Calculated properties

According to DFT-PBEsol, violarite (FeNi₂S₄) has a cell volume per atom of 14 A^3/atom. In experiments on it, the volume is 15.14 Å³/atom (diffraction).
According to SevenNet-l3i5 (machine-learned potential), CaZn₃In (No. 107) has a cell volume per atom of 21 A^3/atom.
At the r2SCAN+rVV10 level, Zn3Al2GeSe8 (P-4) shows a cell volume per atom of 24 A^3/atom.
According to DFT-r2SCAN, La₂Hf₂O₇ (lanthanum hafnate) (No. 36) has a cell volume per atom of 15 A^3/atom.